Calculated properties

compound	space group	case	method	remark	result	observed
monoclinic La8Rh3Pt2	C2/m	-	DFT (r2SCAN)	-	calculated band gap with spin-orbit coupling 0.00 eV	-
rhombohedral Cs3Rb3CdI8	R-3m	-	r2SCAN+rVV10	-	volume 53.5 Å³ per atom	-
low quartz (SiO2)	-	carbon–tin defect pair (C_{Si}–Sn_{Si})	PBE0	the host may rearrange around C_Si–Sn_Si(-1); the host may rearrange around C_Si–Sn_Si(-2)	transition level above valence band (-1/-2) 6.27 eV	-
rhombohedral CaBiTiNbO6	R3	-	DFT (r2SCAN)	-	volume 12.1 Å³ per atom	-
triclinic C2F6O3	P-1	external pressure of 6 GPa	PET-OMat-S+D3(BJ) (machine-learned potential)	-	volume 10.0 Å³ per atom	C2F6O3 (P-1) at ambient pressure: volume 12.73 Å³/atom (diffraction)
tetragonal ScHf4N5	I4/m	-	DFT (r2SCAN)	-	nearest neighbours (Hf–N) 2.25 Å; nearest neighbours (Sc–N) 2.26 Å	-
cubic Ag3Sb4F24	I-43d	-	hybrid DFT (HSE06)	-	calculated gap of one spin 4.82 eV	-
triclinic C12H26Cl2N2O2	P-1	-	r2SCAN+rVV10	-	electrons per atom (filled shells, N 2p) 3.6; band centre from the valence band top (filled shells, N 2p) -7.10 eV; electrons per atom (filled shells, Cl 3p) 5.7; band centre from the valence band top (filled shells, Cl 3p) -0.50 eV	-
triclinic Al3GaP4S12Se4	P1	-	DFT (r2SCAN)	-	calculated band gap 2.38 eV	-
CuIn2AsTe2	I-4m2	-	Boltzmann equation in r2SCAN	without scattering by electrons	ratio of the best direction's lattice thermal conductivity to the worst's at 300 K by the Boltzmann equation in r2SCAN 1.44; lattice thermal conductivity in its worst direction at 300 K by the Boltzmann equation in r2SCAN 6.72 W/(m K); mean lattice thermal conductivity at 300 K by the Boltzmann equation in r2SCAN 8.71 W/(m K)	-
tetragonal Ce2Ni3PtSi4	P-4m2	-	DFT (r2SCAN)	-	volume 15.8 Å³ per atom	-
monoclinic La2ZnAl2	C2/m	-	DFT (r2SCAN)	-	mean Bader basin volume (La) 26.2 Å³; mean Bader basin volume (Zn) 24.3 Å³; mean Bader basin volume (Al) 25.6 Å³	-
orthorhombic Hf5ZrMnZn5	Imm2	-	SevenNet-0 (machine-learned potential)	-	formation energy -0.21 eV per atom	-
rhombohedral Ba3Sc4O9	R-3	electrons in the conduction band	HSE06 with spin–orbit coupling	-	Seebeck coefficient at 600 K (doping 1e+18 per cm³) -757 μV/K; Seebeck coefficient at 600 K (doping 1e+19 per cm³) -558 μV/K; Seebeck coefficient at 600 K (doping 1e+20 per cm³) -360 μV/K; Seebeck coefficient at 600 K (doping 1e+21 per cm³) -161 μV/K	-
Na2CoSi4O10	P-1	-	hybrid DFT (HSE06)	-	electronic permittivity 2.44; refractive index 1.56; birefringence 0.033; reflectance below the gap 0.048; electronic polarisability 16.8 Å³ per formula unit	-
film of Cu (001) on β-silicon nitride-structured Si3N4 (10−10)	-	-	r2SCAN+rVV10 with HSE06 band edges	-	electron barrier 3.40 eV	-